Computed values

YbPtGe2 [Immm]
functional: DFT (r2SCAN)
unscreened plasma energy of free electrons: 2.84 eV
least unscreened plasma energy over polarisations: 2.12 eV
lowest plasmon: 16.21 eV
sunlight absorbed by an opaque piece: 47 %
daylight through a 10 nm film: 29 %
width of hyperbolic range: 0.00 eV

hexagonal YF3 [P6_3/m], H at an interstitial site (H_i), in the growth environment that most promotes this defect
functional: r²SCAN with HSE06 band edges
formation energy with Fermi level in mid gap: 1.82 eV

trigonal Al3Pt2Y [P-3m1], Zn-for-Al substitution (Zn_Al), sublattice concentration 1/27
functional: DFT (r2SCAN)
density of states within about 0.4 eV of the Fermi level: 0.357 states/eV per atom

V6Zn7 [R-3m]
functional: DFT (r2SCAN)
resistivity times mean free path along worst axis: 39.2 ×10⁻¹⁶ Ω m²

monoclinic Bi3Co [P2_1/c]
functional: r²SCAN+rVV10
computed band gap: 0.00 eV
measured: Bi3Co (Pnma): band gap 0 eV (a metal, no gap)

orthorhombic BeCd3O4 [Pmn2_1]
functional: DFT (r2SCAN)
largest shear thickness coupling k2: 17.0 %
largest clamped film e31f: 1.36 C/m²
largest harvesting figure: 17.8 GPa

Bi on AlSb(001)
functional: r²SCAN with HSE06 band edges
remark: this method failed a lab check: a barrier's change between two contacts on one III–V crystal; this method failed a lab check: a barrier's change between two nitrides or other such compounds on Si or Ge
electron barrier: 0.94 eV
hole barrier: 0.63 eV

Fm-3m BaO(100) on F-43m GaP(100)
functional: r²SCAN+rVV10 with HSE06 band edges
valence offset (film less substrate): -1.78 eV
conduction offset (film less substrate): -0.76 eV

monoclinic Al4CdAs2P2S [Pm], (001)-plane biaxial strain: -1.5%
functional: hybrid DFT (HSE06)
longest distance from As to its first shell of neighbours: 2.566 Å
strain normal to the (001) plane: 0.843 %

tetragonal Ir2FeMo [P4/mmm], +1.2% uniaxial strain parallel to [001]
functional: mTASK
density of states within about 0.2 eV of the Fermi level: 0.568 states/eV per atom
mean Fermi velocity: 4.687 10⁵ m/s

Ba3Tb2O5Cl2 [I4/mmm]
functional: r²SCAN shifted to the HSE06 gap
refractive index at long wavelengths: 1.87
electronic permittivity: 3.51
refractive index at 589 nm: 1.90
birefringence at long wavelengths: 0.003
birefringence at 589 nm: 0.003
Abbe number: 41

CaCuPtO4 [Imma]
functional: r²SCAN+U
mean spins with what they induce (Cu): 1 μB

monoclinic CaTeO3 [P2_1/c]
functional: DFT (r2SCAN)
formation energy: -2.12 eV/atom
measured: CaTeO3 (phase not stated): formation enthalpy -1123 kJ/mol, or -2.328 eV/atom

MnPt3 [P4/mmm]
functional: OFR2
remark: not the ground state
net magnetic moment: 0.99 μB/atom
measured: MnPt3 (Cu3Au type, Pm-3m): saturation moment per atom 1.03 μB (77 K)

monoclinic Dy2NdTl3Te6 [C2/m]
functional: r²SCAN+rVV10
band centre from the valence band top (filled shells, Te 5s): -11.23 eV
electrons per atom (filled shells, Te 5p): 4.5
band centre from the valence band top (filled shells, Te 5p): -2.71 eV

rhombohedral LaNa2RbBr6 [R3]
functional: r²SCAN+rVV10
quadrupole coupling size (La): 3.78 MHz
highest NQR line (La): 0.810 MHz